compound	symmetry	system	functional	remark	result	measured
amorphous Ti43Nb36Ta21 oxide	-	-	r²SCAN+rVV10	a learned potential made the glass; this method failed its lab check; its conductivities tend to be low	Allen–Feldman thermal conductivity κAF at 300 K 0.879 W/mK; Dth at 300 K 0.371 mm²/s	-
rock-salt HfN	-	+1.8% [110]/[001] shear strain	r2SCAN	doubtful: the differences between the cells may be largely numerical noise or rounding	direction-averaged Drude plasma frequency 9.270 eV; ρ × λ (directional average) 6.700 10⁻¹⁶ Ω m²	HfN (Fm-3m): plasma energy 8.09 eV (film, 295 K, Drude-Lorentz fit to published optical spectra)
tetragonal Ni2B	I4/mcm	under 8 GPa	PBEsol	-	atomic volume 8 Å^3/atom	Ni2B (I4/mcm) at ambient pressure: volume 8.82 Å³/atom (diffraction)
orthorhombic CaB4O7	Cmcm	-	r2SCAN	-	atomic volume 8 Å^3/atom	-